Calculated properties

FeRhIr4 [P4/mmm] by r2SCAN → largest local moment 3.01 Bohr magnetons, spontaneous magnetization 0.00 T, unsigned degree of spin polarisation at E_F 0.0 %, E(lowest non-FM order) − E(FM) -107 meV per magnetic atom
KFeSe2 [C2/c] by r2SCAN → largest local moment 3.33 Bohr magnetons, spontaneous magnetization 0.00 T, E(lowest non-FM order) − E(FM) -511 meV per magnetic atom; vs experiment: ordered moment = 3 μB (powder, for Fe, neutron diffraction)